{"compound": "Rh2PtGa", "space_group": "P4/mmm", "method": "DFT-r2SCAN", "wavenumber of the lowest-lying optical phonon at the Brillouin zone centre (negative if imaginary) [cm-1]": 109.3}
{"compound": "CaMn2P2", "space_group": "P-3m1", "system": "at 300 K", "method": "DFT-r2SCAN", "a-axis lattice thermal conductivity of a single 100 nm grain [W/mK]": 6.5, "b-axis lattice thermal conductivity of a single 100 nm grain [W/mK]": 6.5, "single-grain lattice thermal conductivity κl (c axis, 100 nm grain) [W/mK]": 5.1}
{"compound": "antifluorite magnesium stannide", "space_group": "Fm-3m", "method": "r²SCAN + spin-orbit coupling", "remark": "The undoped crystal's own electrons and holes change the coefficient by 10 μV/K or more up to 10¹⁹ per cm³ at 300 K, up to 10²⁰ at 600 K and up to 10²⁰ at 900 K, and the second set's often at heavier doping and lower temperature too. Those values, of which some even have their sign reversed, hang on the gap, and on giving electrons and holes the same relaxation time. r2SCAN usually makes a gap too narrow. HSE06 gives these bands a gap of 0.03 eV", "thermopower of the undoped material at room temperature assuming DOS-proportional scattering [μV/K]": -8, "thermopower of the undoped material at 600 K assuming DOS-proportional scattering [μV/K]": -8, "thermopower of the undoped material at 900 K assuming DOS-proportional scattering [μV/K]": -10}
{"compound": "Bi2MgMnO6", "space_group": "P2_1/c", "method": "r²SCAN+U", "Néel temperature [K]": 13, "mean-field transition temperature TMF [K]": 19, "Curie-Weiss temperature θCW [K]": -12, "magnon energy bandwidth [meV]": 4.9, "speed of the fastest magnons [km s⁻¹]": 2.0, "lowest magnon velocity [km s⁻¹]": 0.44}
{"compound": "NaScB14", "space_group": "Imma", "method": "r²SCAN shifted to the HSE06 gap", "theoretical absorption onset energy minus bandgap [eV]": 1.09, "direct absorption onset at α = 10 μm⁻¹ [eV]": 2.37, "α_direct at λ = 589 nm [per μm]": 0.27, "ideal PCE at 0.5 μm absorber thickness (direct transitions only) [%]": 9.7}
{"compound": "Fr2HoAgF6", "space_group": "Fm-3m", "method": "r²SCAN shifted to the HSE06 gap", "remark": "4f levels left out", "refractive index extrapolated to infinite wavelength": 1.58, "optical dielectric constant": 2.49, "refractive index at 589 nm": 1.59, "Abbe's number": 78, "direct absorption onset at α = 1 μm⁻¹ [eV]": 6.33, "theoretical absorption onset energy minus bandgap [eV]": 1.20}
{"compound": "L12 HfIr3", "system": "+1.5% shear, axes [001] and [110]", "method": "DFT-PBEsol", "wavenumber of the lowest-lying optical phonon at the Brillouin zone centre (negative if imaginary) [cm-1]": 130.3}
{"compound": "C14H14N2Na2O5", "space_group": "Pc", "method": "r²SCAN+rVV10", "energy above the ground-state hull [meV atom⁻¹]": 117, "cohesion energy [eV/atom]": 4.99, "D_calc [g/cm^3]": 1.68}
{"compound": "NaSmSe2", "space_group": "R-3m", "method": "r²SCAN + spin-orbit coupling", "intrinsic conductivity normalised by the relaxation time τ at 900 K [×10¹⁸ per Ω m s]": 4.5e-05}
{"compound": "wolframite-type zinc tungstate", "method": "DFT-r2SCAN", "remark": "doubtful: two programs disagree under PBEsol", "κl,avg (300 K) [W/mK]": 4.478, "κl,avg (300 K, no isotope scattering) [W/mK]": 4.503, "experiment": "thermal conductivity 4.54 W/(m K) (along c, 300 K, steady-state longitudinal heat flow)"}
{"compound": "Cs2AgF4", "space_group": "I4/mmm", "method": "DFT-HSE06", "max. abs. magnetic moment per Ag atom (within atomic spheres) [Bohr magnetons]": 0.62, "max. abs. magnetic moment per F atom (within atomic spheres) [Bohr magnetons]": 0.12}
{"compound": "LiCdPO4", "space_group": "Pna21", "method": "DFT-r2SCAN", "pressure coefficient of the band gap dE_g/dP [meV/GPa]": 48.7, "theoretical hydrostatic deformation potential of the gap (dE_g/dlnV) [eV]": -3.74, "theoretical aV (lowest direct gap) [eV]": -3.91, "modulus of hydrostatic compression [GPa]": 76.8}
{"compound": "Eu2BN2Br", "space_group": "R-3m", "method": "the free ion's multiplets", "effective paramagnetic moment μ_eff of the isolated f-electron ion at room temperature [Bohr magnetons]": 7.9}
{"compound": "Rb3Ag2PdBr9", "space_group": "P-3m1", "method": "r²SCAN+rVV10", "EFG Vzz (Ag) [×10²¹ V/m²]": 0.55, "EFG asymmetry parameter η at the Ag site": 0.00}
{"compound": "monoclinic germanium phosphide", "system": "F at an interstitial site", "method": "a hydrogen-like model (on r²SCAN+rVV10's band mass)", "remark": "a hydrogen-like estimate", "acceptor CTL w.r.t. VBM [eV]": 0.03, "distance of the deepest charge transition level from the closer band edge [eV]": 0.03}
{"compound": "Ba4Y2Cu5FeO14", "space_group": "Cmmm", "method": "r²SCAN+U", "atomic volume [Å³/atom]": 13.3}